Nb2MnAl5 (P-4m2)
functional: r2SCAN
largest atomic magnetic moment: 3.72 Bohr magnetons
magnetization: 0.00 T
absolute value of the spin polarization at E_F: 0.00 %
energetic preference for ferromagnetism over the lowest-lying alternative ordering: -8 meV per magnetic atom

CdRuO4 (P-1, triclinic)
functional: r2SCAN
largest atomic magnetic moment: 0.77 Bohr magnetons
magnetization: 0.00 T
energetic preference for ferromagnetism over the lowest-lying alternative ordering: -52 meV per magnetic atom

LaNbS4 (P-1, triclinic)
functional: r2SCAN+rVV10
remark: the magnetic order is undecided
largest atomic magnetic moment: 0.12 Bohr magnetons
magnetization: 0.01 T
absolute value of the spin polarization at E_F: 30 %

Ni3ReTe8 (P-3m1, trigonal)
functional: r2SCAN
largest atomic magnetic moment: 0.98 Bohr magnetons
magnetization: 0.00 T
absolute value of the spin polarization at E_F: 0.00 %
energetic preference for ferromagnetism over the lowest-lying alternative ordering: -10 meV per magnetic atom

rock salt MgC
functional: r2SCAN
largest atomic magnetic moment: 1.13 Bohr magnetons
magnetization: 0.00 T
absolute value of the spin polarization at E_F: 0.00 %
energetic preference for ferromagnetism over the lowest-lying alternative ordering: -21.6 meV per magnetic atom

FePt2SbO8 (Immm, orthorhombic)
functional: r2SCAN+U
largest atomic magnetic moment: 3.98 Bohr magnetons
magnetization: 0.00 T
energetic preference for ferromagnetism over the lowest-lying alternative ordering: -21 meV per magnetic atom

BaYCuFeO5 (P4/nmm, tetragonal)
functional: r2SCAN+U
largest atomic magnetic moment: 3.68 Bohr magnetons
magnetization: 0.00 T
energetic preference for ferromagnetism over the lowest-lying alternative ordering: -11 meV per magnetic atom

K2Mn(SO4)F3 (Pbcn, orthorhombic)
functional: r2SCAN+U
largest atomic magnetic moment: 3.26 Bohr magnetons
magnetization: 0.00 T
energetic preference for ferromagnetism over the lowest-lying alternative ordering: -15 meV per magnetic atom

Cs2MnInCrAsF6 (P21)
functional: r2SCANh
largest atomic magnetic moment: 4.20 Bohr magnetons
magnetization: 0.00 T

V5Ge3 (P63/mcm, hexagonal)
functional: r2SCAN+rVV10
remark: the magnetic order is undecided
largest atomic magnetic moment: 1.41 Bohr magnetons
magnetization: 0.16 T
absolute value of the spin polarization at E_F: 18 %

MgFeSi(PO4)3 (R3c)
functional: r2SCAN+U
largest atomic magnetic moment: 3.95 Bohr magnetons
magnetization: 0.00 T
energetic preference for ferromagnetism over the lowest-lying alternative ordering: -19 meV per magnetic atom

LiCaFeF6 (P-31c)
functional: r2SCANh
remark: the magnetic order is undecided
largest atomic magnetic moment: 4.10 Bohr magnetons
magnetization: 0.00 T
energetic preference for ferromagnetism over the lowest-lying alternative ordering: 0.0 meV per magnetic atom

KNiCr4S8 (C2/m)
functional: r2SCAN
remark: the magnetic order is undecided
largest atomic magnetic moment: 2.66 Bohr magnetons
magnetization: 0.00 T
absolute value of the spin polarization at E_F: 0.00 %
energetic preference for ferromagnetism over the lowest-lying alternative ordering: -19 meV per magnetic atom

ScMnRh2 (P4/mmm)
functional: r2SCAN
largest atomic magnetic moment: 3.97 Bohr magnetons
magnetization: 0.86 T
absolute value of the spin polarization at E_F: 17 %
energetic preference for ferromagnetism over the lowest-lying alternative ordering: 46 meV per magnetic atom

Cu4ZnFeGe2S8 (Amm2, orthorhombic)
functional: r2SCAN
largest atomic magnetic moment: 3.20 Bohr magnetons
magnetization: 0.00 T
energetic preference for ferromagnetism over the lowest-lying alternative ordering: -9 meV per magnetic atom

Mn3O2Te (Ibam)
functional: r2SCAN
largest atomic magnetic moment: 4.12 Bohr magnetons
magnetization: 0.00 T
energetic preference for ferromagnetism over the lowest-lying alternative ordering: -190.6 meV per magnetic atom

NbFe4Ru2Al5 (P2/m, monoclinic)
functional: r2SCAN
largest atomic magnetic moment: 2.10 Bohr magnetons
magnetization: 0.00 T
absolute value of the spin polarization at E_F: 0.00 %
energetic preference for ferromagnetism over the lowest-lying alternative ordering: -25 meV per magnetic atom

Hf4N3 (R3m, rhombohedral)
functional: r2SCAN+rVV10
largest atomic magnetic moment: 0.10 Bohr magnetons
magnetization: 0.09 T
absolute value of the spin polarization at E_F: 69 %

CoAs2O6 (P-31m, trigonal)
functional: r2SCAN+U
largest atomic magnetic moment: 2.67 Bohr magnetons
magnetization: 0.00 T
energetic preference for ferromagnetism over the lowest-lying alternative ordering: -7 meV per magnetic atom
lab value: ordered moment 2.66 μB (for Co, low-temperature neutron powder diffraction)

Ba2C (C2/m, monoclinic)
functional: r2SCAN
largest atomic magnetic moment: 0.46 Bohr magnetons
magnetization: 0.00 T
absolute value of the spin polarization at E_F: 0.00 %
energetic preference for ferromagnetism over the lowest-lying alternative ordering: -12.1 meV per magnetic atom

scheelite-type yttrium chromate(V)
functional: r2SCAN+U
remark: the magnetic order is undecided
largest atomic magnetic moment: 0.80 Bohr magnetons
magnetization: 0.00 T
energetic preference for ferromagnetism over the lowest-lying alternative ordering: 0.0 meV per magnetic atom

CuMn2GaO6 (C2/c, monoclinic)
functional: r2SCAN+U
largest atomic magnetic moment: 3.30 Bohr magnetons
magnetization: 0.00 T
energetic preference for ferromagnetism over the lowest-lying alternative ordering: -1 meV per magnetic atom

Ba2CuTe3 (P-4m2)
functional: r2SCAN
remark: the magnetic order is undecided
largest atomic magnetic moment: 0.16 Bohr magnetons
magnetization: 0.00 T
absolute value of the spin polarization at E_F: 0.00 %
energetic preference for ferromagnetism over the lowest-lying alternative ordering: -1 meV per magnetic atom

NiPdF4 (P-1)
functional: r2SCAN+U
largest atomic magnetic moment: 1.72 Bohr magnetons
magnetization: 0.00 T
energetic preference for ferromagnetism over the lowest-lying alternative ordering: -6 meV per magnetic atom